ZrS (zirconium monosulfide) in P4/nmm, +4.5% shear, axes [100] and [001]
functional: PBE
remark: doubtful: the cells may differ in a second way, such as a distortion that only some of them made, so their differences needn't come from the stated change
density of states within about 0.2 eV of the Fermi energy: 0.545 states/eV per atom
mean Fermi speed: 4.493 10⁵ m/s
E_strained − E_unstrained: -0.142 meV/atom
shear stress σ_s: 1.191 GPa

ordered In0.5Al0.5P in P3m1, -0.8% (0001) biaxial strain
functional: PBE
calculated E_gap: 1.4 eV
expt.: In0.5Al0.5P (alloy, F-43m): smallest direct gap 2.69 eV (film, 5 K)

CuBr in P4/nmm
functional: r²SCAN
mean atomic volume: 23 Å^3/atom
expt.: CuBr (F-43m): volume 23.03 Å³/atom (diffraction)

potassium niobium selenide (KNbSe2) in P6_3/mmc
functional: full matrix elements in PBEsol, on HSE06's bands
electron mobility μ_e (full matrix elements): 45 cm2/V·s

Nb-Co-Al compound NbCo2Al in P4/mmm
functional: PBEsol
c13: 158.3 GPa
c33: 318.1 GPa
c44: 125.7 GPa
direction-averaged Drude plasma frequency: 5.318 eV
basal-plane Drude plasma energy ħω_p: 5.281 eV
Drude plasma energy ħω_p along the c axis: 5.391 eV

elpasolite cesium sodium scandium chloride
functional: r²SCAN
calculated E_g^dir: 4.39 eV

In3TeI in Cmcm
functional: r²SCAN+rVV10
mean atomic volume: 36 Å^3/atom

strontium magnesium arsenide (SrMg2As2) in P-3m1
functional: evGW0 from r²SCAN
evGW0 direct band gap: 2.81 eV

silver aluminum germanide (AgAlGe) in Ama2, wavelength: 633, thickness: 10
functional: PBEsol
b* value: 0.00
C* value in CIELAB colour space: 0.00
solar absorption efficiency of a flat surface: 18 %
daylight transmittance at a film thickness of 10 nm: 10 %
width of the hyperbolic energy window: 0.00 eV
difference in reflectivity between polarization directions at a wavelength of 633 nm: 5 points

NbWS2Se2 in Cm, two-dimensional (2D) nanosheet, N = 2 layers
functional: PBE+D3(BJ)
cleaving energy: 0.7 J m-2

InAlPAs in Pmm2, -1.5% biaxial strain in the (001) plane, other dimensions held
functional: RPBE
CBM effective mass: 0.10 mₑ

TaPO2N2 in I4_1md
functional: a learned potential, quasi-harmonic to first order, on a structure that the potential relaxed and DFT didn't
average linear thermal expansion coefficient at room temperature (machine-learning potential): 3.0 10⁻⁶/K
mean linear thermal expansion coefficient from 300 to 1000 K predicted by a machine-learning potential: 4.1 10⁻⁶/K
MLIP-predicted mode-averaged Gruneisen parameter at room temperature: 0.87
MLIP-predicted isochoric thermal pressure coefficient at room temperature: 2.22 MPa/K
MLIP-predicted coefficient of thermal expansion α_a at room temperature: 3.0 10⁻⁶/K
α_b (300 K, MLIP): 3.0 10⁻⁶/K

hafnium niobium vanadium carbide (HfNb2VC4) in R3m, +1% (0001) biaxial strain
functional: AM05
calculated E_gap: 0.0 eV

Li11Hf10O12N9 in Immm
functional: r²SCAN
CBM effective mass: 0.31 mₑ

GdThAsO2 in Cmce
functional: r²SCAN
net magnetic moment μ: 0.0 Bohr magnetons per atom

CoS (cobaltous sulfide) in F-43m
functional: r²SCAN+rVV10
maximum magnetic moment on an individual atom: 2.45 μB
magnetic polarization J: 0.93 T

AlN (aluminium nitride), -1% (0001) biaxial strain
functional: r²SCAN
calculated smallest valence-to-conduction band gap at the same k-point: 5.112 eV
expt.: unstrained AlN (P63mc): band gap 6.1 eV

GeWO4 in Pmmn
functional: r²SCAN+D4
mean atomic volume: 16 Å^3/atom

CaIn5Sn2 in I4/mmm
functional: PBE
net magnetic moment μ: 0.0 Bohr magnetons per atom

2H-SiC in P63mc, -1.2% uniaxial strain along [0001]
functional: PBEsol
average lateral strain: 0.117 %

BaCu2PBr in I4mm
functional: PET-OMAD-S (machine-learned potential)
lowest zone-center optical phonon frequency (negative if imaginary): 35.26 cm^-1

lithium cobalt manganese oxide (LiCoMnO4) in Imma
functional: r²SCAN+U
mean atomic volume: 9 Å^3/atom

Pd-Cd-Bi compound PdCdBi in F-43m
functional: r²SCAN
net magnetic moment μ: 0.0 Bohr magnetons per atom

Cs3KHBr5 in P4mm
functional: r²SCAN+rVV10
mean atomic volume: 35 Å^3/atom